Computed values

PBEsol predicts that C2Hf3N3V2 (space group R3m, #160) has a volume of 10.5 Å³ per atom.

r2SCAN predicts that Li2PtGa (space group F-43m) has a volume of 13.6 Å³ per atom. Experimentally, it has a volume of 13.97 Å³/atom (diffraction).

PBEsol gives MgSe3Zn2 (space group I-4m2, #119) ((001) plane strained biaxially by -1%) a volume of 23.4 Å³ per atom.

HSE06+D3 gives ClGaSe (space group Pmn2_1, #31) a volume of 25.1 Å³ per atom.

PET-OMAD-S (machine-learned potential) gives AgLaMg5 (space group P4/mmm, #123) a volume of 24.9 Å³ per atom.

HSE06 gives AuPt2Sn (space group P4/mmm, #123) a volume of 16.9 Å³ per atom.

r2SCAN predicts that Pr3Rh4Sn13 (space group Pm-3n, #223) has a volume of 23.3 Å³ per atom. When Pr3Rh4Sn13 (Pm-3n) is measured, the volume is 22.80 Å³/atom (diffraction).

rigid-ion Morse (force field) gives GeO4Si (space group P1, #1) (P = 2 GPa) a volume of 12.5 Å³ per atom.

r2SCAN predicts that Cs4CmO5 (space group I4, #79) has a volume of 24.4 Å³ per atom.

SevenNet-0 (machine-learned potential) predicts that H6LaRh (space group R-3m, #166) has a volume of 9.9 Å³ per atom.

PET-OMat-S (machine-learned potential) gives BiMn2Sb (space group R-3m, #166) a volume of 23.0 Å³ per atom.

PBEsol predicts that Hf2SiGeO8 (space group I-4m2) has a volume of 11.1 Å³ per atom.

PBEsol gives NiAu2Si (space group I-4m2) a volume of 14.4 Å³ per atom.

r2SCAN predicts that pyrochlore O7V2Y2 has a volume of 11.3 Å³ per atom.

LC-ωPBE gives MgSSeSr (space group R3m, #160) a volume of 23.3 Å³ per atom.

PBEsol gives SrPbZnWO6 (space group I-4) a volume of 12.5 Å³ per atom.